- Zr3SeS5 [R3]: HSE06+D3 unit-cell parameter a 6.369 Å, c-axis length 18.22 Å, ρ_calc 3.992 g/cm^3, avg. NN distance rNN 2.568 Å, min. S–1NN distance 2.553 Å, longest S bond length in the first coordination shell 2.557 Å
- YAgCuIn [Imm2]: r2SCAN unit-cell parameter a 4.798 Å, unit cell dimension b 4.802 Å, c-axis length 6.792 Å, ρ_calc 7.962 g/cm^3, avg. NN distance rNN 2.939 Å, Ag–neighbour distance averaged over the 8 closest atoms 2.940 Å
- six-layer hexagonal barium ruthenium trioxide, manganese substituting for ruthenium (MnRu) (site 2 of 2), 1 in 6: r2SCAN unit-cell parameter a 5.713 Å, c-axis length 14.04 Å, average distance from the impurity site to the 6 nearest atoms 1.923 Å, per-atom volume change ΔV/V0 0.207 %
- cubic zirconium(III) nitride: r2SCAN unit-cell parameter a 4.586 Å [lab value: a = 4.61 Å (rock salt)]
- HgSe (mercury(II) selenide) [P3221], -1.5% uniaxial strain along [1-100]: HSE06 unit-cell parameter a 4.489 Å, c-axis length 9.946 Å, ρ_calc 7.948 g/cm^3, avg. NN distance rNN 2.487 Å, min. Se–1NN distance 2.486 Å, longest Se bond length in the first coordination shell 2.489 Å [lab value: unstrained HgSe (sphalerite, F-43m): density 8.25 g/cm³]
- TiV2Co6Sn3 [Immm]: r2SCAN unit-cell parameter a 4.233 Å, unit cell dimension b 6.039 Å, c-axis length 12.71 Å, ρ_calc 8.790 g/cm^3, avg. NN distance rNN 2.590 Å, min. Sn–1NN distance 2.587 Å
- chalcopyrite CuGaTe2 [I-42d]: revTPSS unit-cell parameter a 6.015 Å, c-axis length 12.006 Å [lab value: a = 6.013, c = 11.92 Å (chalcopyrite)]
- RuOCl2 [Immm], at 6 GPa: r2SCAN+D3(BJ) unit-cell parameter a 3.513 Å, unit cell dimension b 3.619 Å, c-axis length 10.20 Å, ρ_calc 4.814 g/cm^3, avg. NN distance rNN 2.086 Å, min. O–1NN distance 1.810 Å [lab value: RuOCl2 (Immm): a = 3.52 Å (on the paper's own axes)]